intermetallic V2CrMn (space group P4/mmm) / DFT-r2SCAN / field gradient Vzz (V) 0.03 ×10²¹ V/m² / field gradient Vzz (Cr) 1.65 ×10²¹ V/m² / field gradient's asymmetry (Cr) 0.00 / quadrupole coupling size (Cr) 5.99 MHz / highest NQR line (Cr) 3.00 MHz / field gradient Vzz (Mn) -1.53 ×10²¹ V/m²
barium manganese hafnium oxide (Ba3Mn2HfO9) (space group P63/mmc) / DFT-HSE06 / sizes of the largest moments within atomic spheres (Mn) 2.62 μB
strontium copper manganese oxide (Sr3CuMnO6) (space group C2/c) / r2SCAN+U / quadrupole coupling size (Mn) 27.0 MHz / highest NQR line (Mn) 7.76 MHz
C14H10N4O4 (space group P-1), at 1.5 GPa / rVV10 / mean electron effective mass 3.04 m_e
Mg3Pd4Zn (space group I4/mmm) / DFT-r2SCAN / plasma energy (a) 5.9 eV / plasma energy (c) 8.2 eV
titanium manganese nitride (Ti4MnN2) (space group Cmcm) / DFT-r2SCAN / largest atomic moment 2.10 μB / magnetisation 0.00 T / size of the spin polarisation at Fermi level 0.00 % / lead of parallel spins over the best other order -78 meV per magnetic atom
intermetallic MnIr2 (space group Cmmm), +3.6% uniaxial strain along [010], other dimensions held / SevenNet-l3i5 (machine-learned potential) / energy relative to the unstrained cell 21.03 meV/atom / uniaxial stress, positive in tension 13.03 GPa
Bi2O14SbSe2V (space group P-31c) / DFT-HSE06 / calculated band gap with spin-orbit coupling 1.87 eV
intermetallic MgPd2Sn2 (space group P-3m1) / DFT-r2SCAN / ratio of the second-greatest to the greatest of the three principal plasma energies 0.75 / share of sunlight that a flat surface absorbs 44 % / transmittance of daylight through a film 10 nm thick 19 % / plasmonic quality −ε1/ε2 at 633 nm 0.00 / reflectance at 633 nm 53 % / contrast of the reflectance between polarisations at 633 nm 5 points
Mg2Si (space group Fm-3m) / DFT-r2SCAN / energy of the cheapest swap of two unlike atoms 4.34 eV
BaLaPd4Sn2 (space group P-6m2) / DFT-r2SCAN / quadrupole coupling size (La) 47.6 MHz / highest NQR line (La) 10.2 MHz / field gradient Vzz (Sn) 11.4 ×10²¹ V/m² / field gradient's asymmetry (Sn) 0.00
B8 MgTe / r2SCAN+rVV10 shifted to the HSE06 gap / calculated onset above band gap 1.46 eV / onset of direct absorption at 10 per μm 3.19 eV / direct absorption at 589 nm 0.00 per μm / efficiency of an ideal solar cell 0.5 μm thick by direct absorption 2.3 %
strontium ruthenium arsenide (SrRuAs2) (space group P4/nmm) / DFT-r2SCAN / interband ε2 (3 eV) 9.0 / interband ε2 (5 eV) 5.7
CuAlSe2 (103) (I-42d)/AgAlS2 (103) (I-42d), lattice match 2 / r2SCAN+rVV10 with dielectric-dependent hybrid r2SCAN band edges (remark: not checked against measurements) / valence offset (film less substrate) 1.30 eV / conduction offset (film less substrate) 0.06 eV
Heusler Co2FeSi / DFT-r2SCAN / net magnetic moment 1.50 μB/atom; vs experiment: saturation moment per atom 1.468 μB
CaFeO5Si (space group C2/c) / r2SCAN+U / net magnetic moment 0.00 μB/atom
RbCe2Se6 (space group Immm) / r2SCAN+rVV10 / nearest neighbours (Se–Se) 2.36 Å / nearest neighbours (Ce–Se) 2.92 Å / nearest neighbours (Rb–Se) 3.52 Å
intermetallic Sm3Co6Sn5 (space group Immm) / DFT-r2SCAN / elastic constant (C44) 58.1 GPa / elastic constant (C55) 78.3 GPa / elastic constant (C66) 43.9 GPa
MnScO3 (space group P21/c), at 300 K / r2SCAN+U / frequency below which heat is carried (50%) 109 cm-1 / frequency below which heat is carried (90%) 398 cm-1
ilmenite BiNaO3 (space group R-3) / DFT-HSE06 / calculated least direct gap 2.74 eV
NbIr2Zn (space group I4/mmm) / DFT-r2SCAN / shear modulus 101 GPa / Young's modulus 270 GPa / Poisson ratio 0.33 / density 15.2 g/cm³ / hydrostatic bulk modulus 261 GPa / universal anisotropy index 0.95
CuAu-ordered Ga0.5Al0.5As (space group P-4m2) / DFT-r2SCAN / thermal expansion at 300 K (a) 5.5 ppm/K / thermal expansion at 300 K (b) 5.5 ppm/K / thermal expansion at 300 K (c) 5.3 ppm/K
silver indium telluride (AgInTe2) (space group Pna21) / mBJ / median energy of the optical transitions 4.273 eV
erbium copper germanide (ErCu2Ge2) (space group I4/mmm) / DFT-r2SCAN / shear modulus 61.3 GPa / Young's modulus 156 GPa / Poisson ratio 0.27 / density 8.91 g/cm³ / hydrostatic bulk modulus 114 GPa / universal anisotropy index 0.08